DFT results

* Li2Cd3(SeO3)4 [P-1, No. 2]: DFT-r2SCAN electron DOS effective mass 2.7 mₑ, Nc at room temperature 1.1e+20 cm^-3, CB1–CB2 separation 0.09 eV, mh* 3.9 mₑ, density of states effective mass of holes 3.8 mₑ, effective density of states in the valence band at room temperature 1.9e+20 cm^-3
* BeCdGe2P4 [I-4, No. 82], holes: r2SCAN with spin–orbit coupling thermopower at room temperature for a doping level of 1e+18 cm⁻³ 466 μV/K, thermopower at room temperature for a doping level of 1e+19 cm⁻³ 277 μV/K, thermopower at room temperature for a doping level of 1e+20 cm⁻³ 124 μV/K, thermopower at room temperature for a doping level of 1e+21 cm⁻³ 51 μV/K
* MgIn2Ge3Te2 [C2, No. 5]: DFT-r2SCAN ρ 4.91 g/cm^3, energy above the convex hull of competing phases 198 meV/atom, cohesive energy 3.03 eV atom⁻¹
* lanthanum indium oxide (LaInO3) [P63/mmc, No. 194], electrons: HSE06 with spin–orbit coupling thermopower at 600 K for a doping level of 1e+18 cm⁻³ -465 μV/K, thermopower at 600 K for a doping level of 1e+19 cm⁻³ -271 μV/K, thermopower at 600 K for a doping level of 1e+20 cm⁻³ -107 μV/K
* ZnRuAs [P-62m]: TM volume per atom 15 Å^3/atom
* alpha-CoV2O6 [C2/m]: r2SCAN+U volume per atom 11 Å^3/atom [measured: CoV2O6 (C2): volume = 11.12 Å³/atom (diffraction)]
* silver plutonium chloride (Ag3PuCl6) [R-3, No. 148]: r2SCAN+rVV10 absolute value of the spin moment μS at the Pu site (SOC included) 4.55 μB, total spin mag. moment incl. SO coupling 4.85 μB per formula unit
* Sc5Au4Zn [P4/mmm]: DFT-r2SCAN zinc electric field gradient (Vzz) 2.11 ×10²¹ V/m², EFG asymmetry parameter η at the Zn site 0.00, magnitude of the Zn quadrupole coupling constant 6.22 MHz, highest zero-field quadrupole resonance frequency of the Zn nuclei 1.87 MHz
* Fe3F8·2H2O [P-1]: r2SCAN+U H rms displacement from equilibrium along a, ⟨u_a²⟩^(1/2), at 298 K 0.180 Å, √⟨u_b²⟩ of H at 298 K 0.179 Å, √⟨u_c²⟩ of H at 298 K 0.188 Å, F rms displacement from equilibrium along a, ⟨u_a²⟩^(1/2), at 298 K 0.122 Å, √⟨u_b²⟩ of F at 298 K 0.121 Å, √⟨u_c²⟩ of F at 298 K 0.129 Å
* barium zinc iridium oxide (Ba3ZnIr2O9) [P63/mmc, No. 194]: DFT-r2SCAN √⟨u_c²⟩ of Ba at 298 K 0.089 Å, √⟨u_⊥c²⟩ of Ba at 298 K 0.083 Å, √⟨u_c²⟩ of Zn at 298 K 0.080 Å, √⟨u_⊥c²⟩ of Zn at 298 K 0.080 Å, √⟨u_c²⟩ of Ir at 298 K 0.060 Å, √⟨u_⊥c²⟩ of Ir at 298 K 0.062 Å
* PrTaO4 [P21/c]: DFT-r2SCAN strongest IR peak position 304 1/cm, highest infrared intensity among the vibrational modes 908 km/mol, infrared intensity sum 8359 km/mol, highest LO frequency of the IR-active modes 844 1/cm
* bismuth tungsten oxide (Bi2WO6) [Aea2, No. 41]: GW (G0W0 from r2SCAN) theoretical min. direct gap 3.67 eV, VBM quasiparticle weight Z 0.76, QP weight at the CBM 0.79, theoretical Eg (with SOC) 3.62 eV, theoretical direct band gap with SOC 3.62 eV
* Hf-Pd-Sn compound Hf2Pd2Sn [P4/mbm, No. 127], 119Sn Mössbauer spectrum: DFT-r2SCAN isomer shift at Sn nuclei (CaSnO3 or SnO2 standard) 1.57 mm/s, quadrupole splitting ΔEQ of Sn -0.62 mm/s, tin electric field gradient (Vzz) 7.42 ×10²¹ V/m², EFG asymmetry parameter η at the Sn site 0.00
* LiRuPb2O6 [P21/c], N substituting for O (site 3 of 3), 1 in 24: DFT-r2SCAN lattice constant a 5.465 Å, b-axis lattice constant 5.575 Å, c-axis length 9.593 Å, d_avg (doped site to nearest atom) 1.718 Å, relative change in volume per atom 0.518 %
* ordered K0.5Na0.5Sr0.5Ca0.5I3 [R3, No. 146], uniaxial strain ∥ [11-20]: -2%: SevenNet-l3i5 (machine-learned potential) ΔE vs. the undeformed cell 0.587 meV/atom, stress along the uniaxial loading direction (positive for tension) -0.208 GPa
* amorphous As40Ge19Se41: DFT-r2SCAN (remark: a learned potential made the glass) εs 11.644
* Na2CeS3 [C2/m]: DFT-r2SCAN one-dimensional rms displacement of Na atoms at 0 K 0.074 Å, one-dimensional rms displacement of Ce atoms at 0 K 0.036 Å, one-dimensional rms displacement of S atoms at 0 K 0.056 Å
* cubic sodium chlorate: vdW-DF3-opt2 elastic stiffness constant C33 60.4 GPa, elastic stiffness constant C44 13.5 GPa, elastic stiffness constant C66 13.5 GPa [measured: C44 = 11.6 GPa (cubic, single crystal, 298 K)]
* ordered AlAs0.5P0.5 [P-4m2, No. 115]: PBEsol+D3(BJ) volume per atom 21 Å^3/atom
* UIr3B2 [P6/mmm]: DFT-r2SCAN bulk resistivity times mean free path along the axis where the product is largest 48.6 ×10⁻¹⁶ Ω m²
* zinc lanthanum ruthenium germanide (ZnLaRu2Ge2) [P4mm, No. 99], constrained to the MgLaRu2Ge2 lattice: rev-vdW-DF2 theoretical Eg 0.0 eV
* Ta-Nb-Mo-W compound Ta4Nb2Mo3W3 [R-3m, No. 166], m/n superlattice, m = 2, n = 2: PET-OMAD-S (machine-learned potential) volume per atom 17 Å^3/atom
* Bi2O(SO4)2 [P-1, No. 2], (010)-oriented surface, outermost layer O, subsurface half a plane of O, half a plane of O and Bi: DFT-r2SCAN shift of the outer O atoms toward the vacuum, relative to the slab midplane 0.21 Å
* Te0.63Ge0.22Sb0.15 glass: a learned potential mass density 5.644 g/cm^3, number density of atoms 29.653 atoms/nm³, average coordination number Z 2.974